DFT results

1. Li15Cu8Ge6 [R-3m]: BEEF-vdW mass density 4.40 g/cm³, total DOS at the Fermi energy 0.30 per eV per atom
2. trigonal MgSb2O6 [#162]: r2SCAN+rVV10 volume 11.5 A^3/atom [experiment: MgSb2O6 (P42/mnm): volume = 10.97 Å³/atom (diffraction)]